DFT results

1. rock-salt calcium telluride in Fm$\bar{3}$m: LAK V/N 33.5 Å3/atom; vs observed: volume 31.93 Å³/atom (diffraction)
2. cubic calcium hexafluorozirconate: r2SCAN0 V/N 19.2 Å3/atom
3. monoclinic ordered K$_{0.5}$Na$_{0.5}$SbS$_{2}$ in C2: r2SCAN+rVV10 V/N 26.3 Å3/atom
4. cubic nickel disilicide (NiSi$_{2}$) in Fm$\bar{3}$m: CHGNet 0.3.0 (machine-learned potential) V/N 13.1 Å3/atom; vs observed: volume 13.17 Å³/atom (diffraction)
5. hexagonal Te$_{2}$TlTm in P6$_{3}$/mmc: r2SCAN+rVV10 V/N 33.7 Å3/atom
6. zinc-blende cadmium selenide in F$\bar{4}$3m: DFT (PBEsol) V/N 28.2 Å3/atom; vs observed: CdSe (P63mc): volume 28.05 Å³/atom (diffraction)
7. orthorhombic FeLi$_{3}$O$_{4}$ in Cmmm: r2SCAN meta-GGA V/N 8.0 Å3/atom
8. trigonal PtS$_{4}$Ti in P$\bar{3}$m1: r2SCAN+D4 V/N 19.5 Å3/atom
9. fcc rhodium: GFN1-xTB (tight binding) V/N 14.3 Å3/atom; vs observed: volume 13.75 Å³/atom (diffraction)
10. cubic ordered Ta$_{0.5}$Nb$_{0.5}$Mo in Fm$\bar{3}$m: r2SCAN meta-GGA V/N 16.6 Å3/atom
11. monoclinic lithium ytterbium oxide (LiYbO$_{2}$) in C2/m: r2SCAN meta-GGA V/N 11.9 Å3/atom
12. monoclinic CsF$_{11}$Pb$_{3}$Sr$_{2}$ in Cm: r2SCAN meta-GGA V/N 18.9 Å3/atom
13. B2 AlIr, at 4 gigapascals: DFT-LDA V/N 12.9 Å3/atom
14. CrB-type NbB in Cmcm: PET-OMAD-S (machine-learned potential) V/N 11.2 Å3/atom; vs observed: volume 11.39 Å³/atom (diffraction)
15. L12 yttrium trialuminide: r2SCAN meta-GGA V/N 19.1 Å3/atom
16. wurtzite aluminum nitride, at 6 gigapascals: optB88-vdW V/N 10.4 Å3/atom; vs observed: AlN (P63mc) at ambient pressure: volume 10.43 Å³/atom (diffraction)
17. rhombohedral Bi$_{2}$Hf$_{5}$S$_{13}$ in R$\bar{3}$m: r2SCAN+rVV10 V/N 23.3 Å3/atom
18. trigonal AlBaHSi in P3m1: PET-MAD-S 1.6 (machine-learned potential) V/N 21.1 Å3/atom
19. monoclinic Br$_{8}$MnTi$_{2}$ in C2/m: r2SCAN+U+rVV10 V/N 27.9 Å3/atom
20. zinc-blende aluminum phosphide, at 1.5 gigapascals: DFT (PBE) V/N 20.5 Å3/atom
21. Lu3InP in Pm-3m: PET-OMAD-S (machine-learned potential) V/N 25.9 Å3/atom
22. rhombohedral BrClCuLi in R3m: r2SCAN+D4 V/N 21.4 Å3/atom
23. orthorhombic C$_{2}$N$_{2}$O in Cmcm: r2SCAN+rVV10 V/N 11.3 Å3/atom
24. rock-salt InN in Fm-3m: DFT (PBEsol) V/N 12.5 Å3/atom; vs observed: InN (P63mc): volume 15.39 Å³/atom (diffraction)